Calculated properties

formula & symmetry & system & method & remark & result & measured \\
\hline
Hf$_2$ZrPd$_4$As$_4$ & Pm, No. 6 & - & r2SCAN & - & D(E$_F$) 0.091 per eV per atom & - \\
orthorhombic ZnGeN$_2$(010)/tetragonal CuBSe$_2$(101) interface & - & - & r2SCAN+rVV10 & - & interfacial work of separation 1.19 J/m^2; closest atomic contact across the interface 1.96 Å; interfacial dipole energy -0.03 eV & - \\
C$_{18}$H$_{12}$F$_4$ & P$\bar{1}$, No. 2 & - & r2SCAN+D3(BJ) & - & volume per atom 9.9 Å³/atom & volume = 10.41 Å³/atom (183 K, diffraction) \\
amorphous silicon magnesium oxide (Si$_{0.58}$Mg$_{0.42}$O$_{1.58}$) & - & - & HSE06 & a learned potential made the glass & computed bandgap with tail states 5.392 eV & - \\
Mn$_3$NbO$_8$ & Cc, No. 9 & - & r2SCAN+U & - & first-neighbor distance r(Mn–O) 1.84 Å; first-neighbor distance r(Nb–O) 1.89 Å & - \\
MgNi$_4$Cu & F$\bar{4}$3m, No. 216 & - & r2SCAN & - & volume per atom 12.0 Å³/atom & - \\
Al$_2$S$_3$ & C2/m, No. 12 & - & r2SCAN+D3(BJ) & - & lowest optical-branch frequency at the BZ center (negative for an imaginary mode) 72.67 1/cm & - \\
Mg3Hf2TiIr3Ga3 & Imm2 & +3.6% biaxial strain in the (001) plane & vdW-DF2 & - & volume per atom 17.3 Å³/atom & - \\